Values from experiment

Si2N2O (Cmc21, 20 atoms per cell) | experimental | unit-cell volume 234 Å³, or 11.70 Å³ per atom
Pb5(AsO4)3Cl (mimetite, P63/m, 42 atoms per cell) | experimental | unit-cell volume 670 Å³, or 15.95 Å³ per atom
Ag3O (P-31m, 8 atoms per cell) | experimental | unit-cell volume 121.3 Å³, or 15.16 Å³ per atom
RhSn4 (P3121, 15 atoms per cell, single crystal, single-crystal X-ray diffraction) | experimental | unit-cell volume 342.3 Å³, or 22.82 Å³ per atom
CdO (rock salt, Fm-3m, Z = 4, X-ray diffraction) | experimental | unit-cell volume 103.5 Å³, or 12.94 Å³ per atom
Ti6Ni16Si7 (Mg6Cu16Si7 type, Fm-3m, 116 atoms per cell) | experimental | unit-cell volume 1400 Å³, or 12.07 Å³ per atom
Rb2OsBr6 (Fm-3m, Z = 4, single crystal, 80 K, single-crystal X-ray diffraction) | experimental | unit-cell volume 1109 Å³, or 30.81 Å³ per atom
MgB2 (P6/mmm, Z = 1) | experimental | unit-cell volume 28.98 Å³, or 9.66 Å³ per atom
LaVGe3 (P63/mmc, 10 atoms per cell, polycrystal, powder X-ray diffraction) | experimental | unit-cell volume 193.3 Å³, or 19.33 Å³ per atom
CsCdCl3 (P63/mmc, Z = 6, diffraction) | experimental | unit-cell volume 876.4 Å³, or 29.21 Å³ per atom
Ga3Ni3Zn (Ga4Ni3 type, Ia-3d, Z = 16, X-ray diffraction) | experimental | unit-cell volume 1493 Å³, or 13.33 Å³ per atom
Co2VO4 (cubic spinel, Fd-3m, 56 atoms per cell, 298 K) | experimental | unit-cell volume 588.3 Å³, or 10.50 Å³ per atom
GaS (α, hexagonal, P63/mmc, 8 atoms per cell) | experimental | unit-cell volume 172.3 Å³, or 21.54 Å³ per atom
Cd (hexagonal, P63/mmc, 2 atoms per cell) | experimental | unit-cell volume 43.65 Å³, or 21.82 Å³ per atom
U2Ga8Ru (P4/mmm, Z = 1, diffraction) | experimental | unit-cell volume 203.8 Å³, or 18.53 Å³ per atom
PtTl (CoSn type (B35), P6/mmm, Z = 3) | experimental | unit-cell volume 126.7 Å³, or 21.12 Å³ per atom
Nb3Ir (Pm-3n, 8 atoms per cell, diffraction) | experimental | unit-cell volume 135.3 Å³, or 16.92 Å³ per atom
AgInS2 (chalcopyrite, I-42d, Z = 4) | experimental | unit-cell volume 387.2 Å³, or 24.20 Å³ per atom
FeIn2S4 (spinel, Fd-3m, 56 atoms per cell) | experimental | unit-cell volume 1201 Å³, or 21.45 Å³ per atom
ThBe13 (NaZn13 type, Fm-3c, 112 atoms per cell, polycrystal, X-ray diffraction) | experimental | unit-cell volume 1123 Å³, or 10.02 Å³ per atom
HfB2 (P6/mmm, 3 atoms per cell) | experimental | unit-cell volume 29.72 Å³, or 9.91 Å³ per atom
Co2FeGa (Fm-3m, 16 atoms per cell, 298 K) | experimental | unit-cell volume 188.8 Å³, or 11.80 Å³ per atom
C11H19N3O3 (P1, 36 atoms per cell, 160 K, diffraction) | experimental | unit-cell volume 317.2 Å³, or 8.81 Å³ per atom
Li8N2Se (I41md, Z = 4, 293 K, powder X-ray diffraction) | experimental | unit-cell volume 498.6 Å³, or 11.33 Å³ per atom